Crystal & Space group & System & Theory & Remark & Result & observed \\
\hline
C₁₂H₂₀CoN₂O₁₂ & P1̄, no. 2 & - & r2SCAN+U+rVV10 & - & nearest neighbours (H–O) 0.98 Å; nearest neighbours (H–C) 1.08 Å; nearest neighbours (C–O) 1.26 Å; nearest neighbours (N–O) 1.30 Å; nearest neighbours (C–C) 1.37 Å; nearest neighbours (Co–O) 2.05 Å & - \\
CuSbSe & Pnma, no. 62 & - & r2SCAN & - & states at the Fermi level 0.022 per eV per atom & - \\
BeOsSi & I4mm & - & r2SCAN & - & formation energy -0.52 eV per atom & - \\
titanium tantalum carbide Ti₃Ta₅C₄ & R3m, no. 160 & - & r2SCAN & with spin-orbit coupling & energy above competing phases 31 meV/atom & - \\
zircon-type yttrium vanadate & - & at a temperature of 300 K & r2SCAN & - & lattice thermal conductivity 9.2 W/(m K); isotopically pure lattice thermal conductivity 9.3 W/(m K); lattice thermal conductivity in 100 nm grains 6.7 W/(m K); lattice thermal diffusivity 4.0 mm²/s; isochoric heat capacity 2.31 MJ/(m³ K); heat capacity weighted anharmonic linewidth percent of frequency 1.9 & thermal conductivity = 12.1 W/(m K) (along c, 295 K, quasi-one-dimensional flash method) \\
trimagnesium dinitride & P6₃/mmc, no. 194 & - & r2SCAN & - & static dielectric constant 13.0 & - \\
lutetium bismuth molybdenum oxide Lu₃BiMo₂O₁₂ & P2, no. 3 & (2 1 1̄)-oriented surface & r2SCAN+U & - & surface energy 0.84 J/m² & - \\
4H-carborundum & - & O atom occupying a C lattice site, 2b site (1/3, 2/3, 0.44) & r2SCAN with HSE06 band edges & further charges may be stable & zero phonon line (hole capture at charge +1) 2.17 eV; relaxation energy (hole capture at charge +1) 0.52 eV; mean phonon energy (hole capture at charge +1) 67 meV; lower bound on the Huang Rhys factor (hole capture at charge +1) 7.7; classical barrier to nonradiative capture (hole capture at charge +1) 1.32 eV; emission peak if radiative (hole capture at charge +1) 1.65 eV & - \\
Tl₃BSeS₂ & P2₁/m, no. 11 & - & r2SCAN+rVV10 & - & electrons per atom (filled shells, Tl 6s) 1.8; band centre from the valence band top (filled shells, Tl 6s) -4.58 eV; electrons per atom (filled shells, Tl 6p) 1.0; electrons per atom (filled shells, B 2p) 2.3; electrons per atom (filled shells, Se 4p) 4.4; band centre from the valence band top (filled shells, Se 4p) -2.30 eV & - \\
C₈H₈OS & P2₁/c, no. 14 & - & r2SCAN+rVV10 shifted to the HSE06 gap & - & onset of direct absorption at 1 per μm 2.78 eV; computed onset above band gap 0.02 eV; onset of direct absorption at 10 per μm 2.80 eV; direct absorption at 589 nm 0.00 per μm; efficiency of an ideal solar cell 0.5 μm thick by direct absorption 7.4 % & - \\
calcium palladium antimonide Ca₆PdSb₂ & P6̄2m, no. 189 & - & r2SCAN+rVV10 & - & magnetisation 0.031 T; spin polarisation at Fermi level -71 % & - \\
strontium zinc ruthenium oxide Sr₃ZnRu₂O₉ & P3̄m1, no. 164 & - & r2SCAN & - & quadrupole coupling size (Ru) 4.93 MHz; highest NQR line (Ru) 1.48 MHz & - \\